Simulation summary

Crystal	Space group	Case	Theory	Remark	Result	expt.
CuInGa4Se8	P-42m	(103) surface, ending in half a plane of CuIn over 2 Se	r2SCAN+rVV10	-	outward shift δz of outer Cu atoms with respect to mid-slab -0.89 Å; outward shift δz of outer In atoms with respect to mid-slab -0.32 Å	-
rhombohedral CsPaAs2	R-3m, rhombohedral	-	r2SCAN+rVV10	-	cesium electric field gradient (Vzz) -16.0 ×10²¹ V/m²; asymmetry parameter η of the Cs EFG tensor 0.00; magnitude of e²qQ/h at the Cs site 1.33 MHz; highest nuclear quadrupole resonance frequency of cesium 0.284 MHz; protactinium electric field gradient (Vzz) 23.3 ×10²¹ V/m²; asymmetry parameter η of the Pa EFG tensor 0.00	-
orthorhombic CeRh2Si	Cmcm, orthorhombic	-	DFT-r2SCAN	-	bulk modulus K 135 GPa	-
tetragonal Ba5Bi2OSe	P4/mmm, tetragonal	electron carriers	r2SCAN + spin-orbit coupling	The undoped crystal's own electrons and holes change the coefficient by 10 μV/K or more up to 10¹⁸ per cm³ at 600 K and up to 10¹⁹ at 900 K, and the second set's often at heavier doping and lower temperature too. Those values, of which some even have their sign reversed, hang on the gap, and on giving electrons and holes the same relaxation time. r2SCAN usually makes a gap too narrow. HSE06 gives these bands a gap of 0.44 eV	maximum PF/τ at room temperature 8.0 ×10¹⁰ W/(m K² s); maximum PF/τ at 600 K 22 ×10¹⁰ W/(m K² s); maximum PF/τ at 900 K 37 ×10¹⁰ W/(m K² s)	-
NaFe2(SO3)2(OH)·H2O	P-1	-	r2SCAN+U+rVV10	-	average Bader volume of Na 9.1 Å3; average Bader volume of Fe 9.7 Å3; average Bader volume of H 1.8 Å3; average Bader volume of S 14.0 Å3; average Bader volume of O 14.7 Å3	-
amorphous 63SiO2–37CaO (mol%)	-	-	r2SCAN+rVV10	a learned potential made the glass; this method failed its lab check; its conductivities tend to be low	thermal conductivity at room temperature from Allen-Feldman theory 0.824 W m⁻¹ K⁻¹; thermal diffusivity κ/(ρc) at room temperature 0.417 mm²/s	-
monoclinic C8H22I6N2Sn2	C2/c, monoclinic	-	DFT-HSE06	-	theoretical band-gap energy 2.98 eV	-
Rb4Mn3F10	I4/mmm	-	DFT-HSE06	-	theoretical band-gap energy 5.19 eV	-
SrCa2SnO	P4/mmm	-	DFT (LDA)	-	lowest ω_opt(Γ) (< 0 if imaginary) 94.87 cm^-1	-
MoSSe	P3m1	-	rVV10	-	E_form -0.77 eV atom⁻¹	-
rhombohedral Cd3ZnS3Se	R3m, rhombohedral	-	DFT (LDA)	-	reciprocal of the direction-averaged inverse hole effective mass 0.254 mₑ; GH 21.10 GPa; Hill Young's modulus EH 57.26 GPa; stiffness matrix element C11 100.4 GPa; stiffness matrix element C12 51.82 GPa	-
orthorhombic MnO2	Pnnm, orthorhombic	-	TM	-	density of states within about 0.4 eV of the Fermi energy 0.124 states/eV per atom; largest on-site spin moment 2.534 μB	MnO2 (rutile, P42/mnm): ordered moment 2.34 μB (for Mn, neutron scattering)
delafossite YbAgO2	-	-	DFT-r2SCAN	-	silver electric field gradient (Vzz) -20.3 ×10²¹ V/m²; asymmetry parameter η of the Ag EFG tensor 0.00; oxygen electric field gradient (Vzz) 6.19 ×10²¹ V/m²; asymmetry parameter η of the O EFG tensor 0.00; magnitude of e²qQ/h at the O site 3.83 MHz; highest nuclear quadrupole resonance frequency of oxygen 1.15 MHz	-
monoclinic Ti2TaO6	C2/m, monoclinic	-	r2SCAN+U	-	electron DOS mass mde 2.4 mₑ; NC (300 K) 9e+19 cm^-3; splitting between the lowest CB and the next like-spin CB 0.27 eV; hole effective mass 4.5 mₑ; effective hole mass for density of states calculations 7.8 mₑ; valence-band effective DOS at room temperature 5.5e+20 cm^-3	-
D024 HfPt3	P63/mmc	holes	r2SCAN + spin-orbit coupling	The undoped crystal's own electrons and holes change the coefficient by 10 μV/K or more up to 10²⁰ per cm³ at 300 K, up to 10²¹ at 600 K and up to 10²¹ at 900 K, and the second set's often at heavier doping and lower temperature too. Those values, of which some even have their sign reversed, hang on the overlap, and on giving electrons and holes the same relaxation time. HSE06 gives these bands no gap	900 K Seebeck coefficient when doped to 1e+18 carriers per cubic centimeter -1 μV/K; 900 K Seebeck coefficient when doped to 1e+19 carriers per cubic centimeter -1 μV/K; 900 K Seebeck coefficient when doped to 1e+20 carriers per cubic centimeter 2 μV/K; 900 K Seebeck coefficient when doped to 1e+21 carriers per cubic centimeter 38 μV/K	-
Sn(100) on LiCl(110) (rock salt structure)	-	-	r2SCAN+rVV10	this method failed a lab check: a work of adhesion's change between two substrates	interfacial work of separation 0.31 J/m^2; metal–substrate work of adhesion Wa (not exceeding 2σ_metal) 0.31 J/m^2; wetting angle 118 deg	-
monoclinic TaMo2S3Se3	Cm, monoclinic	-	rev-vdW-DF2	-	lattice parameter a 12.61 Å; lattice constant b 3.300 Å; lattice parameter c 9.786 Å; ρ_calc 6.671 g/cm³; mean distance to the closest neighbouring atom 2.471 Å; angle between the a and c axes of the conventional cell 120.3 deg	-
Pb3Sn2HgS6	C2/m	-	DFT-PBEsol	-	lattice parameter a 17.69 Å; lattice constant b 4.131 Å; lattice parameter c 8.233 Å; ρ_calc 7.148 g/cm³; mean distance to the closest neighbouring atom 2.766 Å; angle between the a and c axes of the conventional cell 104.8 deg	-
amorphous P12Te88	-	-	r2SCAN+rVV10	a learned potential made the glass	volumetric mass density 5.507 g/cm³; elastic modulus 20.605 GPa; mean coordination number (MCN) 2.297; bond length averaged over all bonds 2.745 Å; energy of formation 0.140 eV atom⁻¹	-
rhombohedral Zn2LaBiO6	R-3, rhombohedral	-	N12	doubtful	reciprocal of the direction-averaged inverse hole effective mass 1.713 mₑ	-
orthorhombic Y3SnSe2	Immm, orthorhombic	-	r2SCAN+rVV10	-	ε″ (interband, 0.5 eV) 9.9; ε″ (interband, 0.75 eV) 7.1; ε″ (interband, 1 eV) 5.1; ε″ (interband, 1.25 eV) 5.1; ε″ (interband, 1.5 eV) 6.8; ε″ (interband, 2 eV) 8.7	-
UCl3·6H2O	P2/c	-	r2SCAN+rVV10	-	⟨q_Bader⟩(U) 2.32 e; ⟨q_Bader⟩(O) -1.25 e; ⟨q_Bader⟩(H) 0.62 e; ⟨q_Bader⟩(Cl) -0.74 e	-
trigonal BaLa2Co3O9	P-3, trigonal	-	DFT-HSE06	-	theoretical band-gap energy 0.00 eV	-
tetragonal WAl2Cu	P4/mmm, tetragonal	-	DFT-PBEsol	-	density of states within about 0.2 eV of the Fermi energy 0.483 states/eV per atom; mean magnitude of the group velocity on the Fermi surface 5.904 10⁵ m/s; GH 58.35 GPa; Hill Young's modulus EH 156.6 GPa; stiffness matrix element C11 302.9 GPa; stiffness matrix element C12 95.83 GPa	-